Computed values

crystal; symmetry; case; expt.; functional; computed band-gap energy [eV]
Na2ZnGeSe4; I-4; -; -; hybrid DFT (HSE06); 2.6
AlBP2; P3m1; +1% biaxial strain in the (11-20) plane; -; WC; 0.2
magnesium gallium selenide; I-4; -; band gap = 2.96 eV (defect chalcopyrite-like, tetragonal, powder, 300 K, UV-Vis-NIR diffuse reflectance); hybrid DFT (HSE06); 2.8
Sr; Fm-3m; -; band gap = 0 eV (fcc, a metal, no gap); HSE03; 0.0
NaPbBiF6; P3; -; -; G0W0 with spin-orbit coupling; 6.3
Yb2SnF6; R-3m; -; -; hybrid DFT (HSE06); 0.0
CsKP3; Fmmm; -; -; HSEsol; 1.4
ordered ZnSe0.25S0.75; P-43m; at 5 GPa; -; PBE+U; 2.1
In2AlN3; P-3m1; +4.5% shear strain between [0001] and [11-20]; -; HSE06@PBE; 2.1
ordered In0.5Ga0.5Se; Pm; -; -; GW (G₀W₀@r²SCAN); 1.7
CaBe2O3; Cmc21; -; -; DFT (r2SCAN); 5.2
Zr2Ga; I4/mcm; -; band gap = 0 eV (C16, a metal, no gap); DFT (r2SCAN); 0.0
potassium sulfide; Pnma; -; -; hybrid DFT (HSE06); 3.4
MoRhAl2; P4/mmm; -; -; DFT (PBEsol); 0.0
rock-salt SnTe; Fm-3m; -; band gap = 0.18 eV (NaCl type, 300 K); hybrid DFT (HSE06); 0.2
wurtzite magnesium selenide; P63mc; -; MgSe (zinc blende, F-43m): band gap = 4.05 eV (300 K); DFT-LDA; 2.5
potassium fluoride; Fm-3m; -; band gap = 11.0 eV (NaCl structure, approximate value); hybrid DFT (HSE06); 8.3
calcite lutetium borate; -; +1% isotropic strain within the (0001) plane; -; DFT (r2SCAN); 5.8
KO3Br; R3m; -; -; PBE+D3; 3.5
Hf2TiO6; Immm; -; -; mBJ; 3.0
NaAl3P2Se2; P-4m2; -; -; DD-r²SCANH with spin-orbit coupling; 3.1
LiZnF3; Pm-3m; -; -; DFT (r2SCAN); 3.8
NaCr2F6; Pmn21; -; -; DFT (r2SCAN); 0.0
ZnO; F-43m; -; band gap = 3.27 eV (zinc blende); GW (G₀W₀@LDA); 2.2